Values from experiment

composition & method & unit-cell volume [Å³] \\
\hline
MoO3 (Pnma, 16 atoms per cell, diffraction) & experiment & 201.9 \\
FeGe2 (Fe2B type, I4/mcm, Z = 4) & experiment & 173.7 \\
Ba3P14 (P21/c, 34 atoms per cell, diffraction) & experiment & 847.8 \\
Ag3SbS3 (P21/c, 28 atoms per cell, diffraction) & experiment & 601.6 \\
Rb6InP3S14 (C2/c, Z = 4, 293 K, diffraction) & experiment & 2691 \\
Er5(SiSb)2 (Cmce, Z = 4) & experiment & 907 \\
CaCu3Fe4O12 (cubic AA'3B4O12-type perovskite, Im-3, Z = 2) & experiment & 388.3 \\
GaTe (hexagonal, layered, P63/mmc, 8 atoms per cell) & experiment & 233.9 \\
Al4C3 (R3m, hexagonal axes, Z = 3, diffraction) & experiment & 239.2 \\
NaGaSi2O6 (C2/c, 40 atoms per cell, 295 K, diffraction) & experiment & 417.2 \\
NaIrF6 (R-3, hexagonal axes, 24 atoms per cell, powder XRD) & experiment & 367.1 \\
HgGa2S4 (tetragonal, I-4, Z = 2) & experiment & 310.2 \\
TmMnO3 (hexagonal, LuMnO3 type, P63cm, 30 atoms per cell, 298 K, cooled from 1100 °C, X-ray diffraction) & experiment & 362.8 \\
Co2MnSn (Fm-3m, Z = 4) & experiment & 214.3 \\
TaFe2 (MgZn2 type (C14), P63/mmc, Z = 4) & experiment & 161 \\
SiC (P3m1, Z = 19, diffraction) & experiment & 392.8 \\
LaP3H18C3NClO13 (Cc, Z = 4, 150 K, diffraction) & experiment & 1569 \\
K2CdH4C4Se4N4O2 (C2/c, Z = 4, 170 K, diffraction) & experiment & 1575 \\
HfAl3 (I4/mmm, 16 atoms per cell, X-ray diffraction) & experiment & 273 \\
GdMg2Cu9 (hexagonal, ordered CeNi3-derived, P63/mmc, Z = 2, 300 K, powder x-ray diffraction) & experiment & 353.8 \\
CeNi9Si4 (I4/mcm, 56 atoms per cell, polycrystal, X-ray powder diffraction) & experiment & 703.9 \\
CH6O3N2 (Pbcn, Z = 4, diffraction) & experiment & 417.7 \\
NaLi2PO4 (orthorhombic, Pnma, Z = 4, Pmnb setting, powder XRD reference data) & experiment & 338.4 \\
Er2AlSi2 (Immm, Z = 2, diffraction) & experiment & 195.6 \\
Al2O3 (R-3c, hexagonal axes, 30 atoms per cell, diffraction) & experiment & 255 \\
NaVS2 (α-NaFeO2 type, R-3m, Z = 3, hexagonal axes) & experiment & 216.9 \\
Ba3PbO (Pm-3m, Z = 1, diffraction) & experiment & 162.7 \\
Cs2MnS2 (Ibam, Z = 4, diffraction) & experiment & 670.8 \\
BaB2O4 (R3c, hexagonal axes, Z = 18, 173 K, diffraction) & experiment & 1745 \\
FeCo (simple cubic, Pm-3m, 2 atoms per cell) & experiment & 23.16 \\
Cu (Fm-3m, 4 atoms per cell, diffraction) & experiment & 46.02 \\
Nb12O29 (Cmcm, 164 atoms per cell, diffraction) & experiment & 2296 \\